Simulation summary

## GdCuAl₂ in Cmmm, no. 65
r²SCAN results
net spin moment: 0.00 Bohr magnetons per atom

## BaAl₄Se₇ in Pc, no. 7
r²SCAN+rVV10 results
C11: 74.8 GPa
C12: 23.6 GPa
C13: 18.8 GPa
C22: 67.2 GPa
C23: 18.1 GPa
C33: 57.6 GPa

## Na₃InCl₆ in P3̄1c, no. 163, at 300 kelvin
r²SCAN+rVV10 results
cubic anharmonic force as a percentage of the harmonic force at classical thermal displacements: 28
percentage share of four-phonon interactions in the scattering of heat-conducting phonons: 14
percent of lattice heat conduction due to interband phonon tunneling: 31

## (110) Ta₃W₂Ru surface in P4/mmm, no. 123, 9.0 Å thick
PET-OMAD-S (machine-learned potential) results
γ_surf: 3.00 J/m2

## P63mc GaN(10-10) on I41/amd TaBO4(110)
r²SCAN+rVV10 results
work of separation: 1.12 J/m2
shortest film–substrate distance: 2.00 Å

## epsilon-ZrH2 in I4/mmm
r²SCAN results
average volume per atom: 9.2 Å^3/atom
experiment: volume = 9.25 Å³/atom (diffraction)

## CsMo3I3Cl4 in P-31c
r²SCAN+U+rVV10 results
Cs 5p electron count per atom (filled states): 6.0
occupied Cs 5p band centre relative to the VBM: -7.37 eV
Mo 4d electron count per atom (filled states): 5.0
occupied Mo 4d band centre relative to the VBM: -2.46 eV
I 5p electron count per atom (filled states): 5.5
occupied I 5p band centre relative to the VBM: -0.94 eV

## Ru₅IrGa₆ in Immm, no. 71
r²SCAN results
ruthenium 4d density of states at the Fermi energy per eV per ruthenium atom: 1.55
iridium 5d density of states at the Fermi energy per eV per iridium atom: 0.72
gallium 4s density of states at the Fermi energy per eV per gallium atom: 0.015
gallium 4p density of states at the Fermi energy per eV per gallium atom: 0.11

## face-centered cubic Pt(110) grown on tetragonal AgGaS₂(101)
r²SCAN+rVV10 results
shortest film–substrate distance: 2.24 Å
interface dipole potential step ΔV: -0.203 eV

## Nb₂CoSb in P2₁/m, no. 11
r²SCAN results
average volume per atom: 17.6 Å^3/atom

## Cr₃B₇O₁₃I boracite, at 300 kelvin
r²SCAN+U results
phonon thermal conductivity (κph): 5.1 W/m·K
lattice thermal conductivity κl in the absence of isotopic disorder: 5.3 W/m·K
lattice thermal conductivity κL for 100 nm grains: 3.6 W/m·K
thermal diffusivity due to phonons: 2.1 mm²/s
volumetric heat capacity at constant volume: 2.41 MJ/(m³ K)
heat-capacity-weighted relative anharmonic linewidth (% of phonon frequency): 3.5

## Ca₅Bi₃H in P6₃/mcm, no. 193
r²SCAN+rVV10 results
nearest-neighbour Ca–H distance: 2.80 Å
nearest-neighbour Ca–Bi distance: 3.11 Å

## AcCuO₃ in Pm3̄m, no. 221
r²SCAN results
electric field gradient (EFG) Vzz at copper nuclei: 0.00 ×10²¹ V/m²
electric field gradient (EFG) Vzz at actinium nuclei: 0.00 ×10²¹ V/m²
electric field gradient (EFG) Vzz at oxygen nuclei: 13.3 ×10²¹ V/m²
η of the EFG at O: 0.00
abs(CQ) for O: 8.24 MHz
O NQR frequency ν_NQR (highest line): 2.47 MHz

## Al₄BSb₅ in R3m, no. 160
TM results
remark: doubtful: it includes the strain energy of another functional's geometry
formation enthalpy: 0.16 eV per atom

## AuAs in Imma, no. 74, cell parameters taken from AuP
HSE results
remark: doubtful
computed energy gap: 0.28 eV

## Na4FeO3 in Cc
r²SCAN+U results
mh* (6° from a*): 39 m0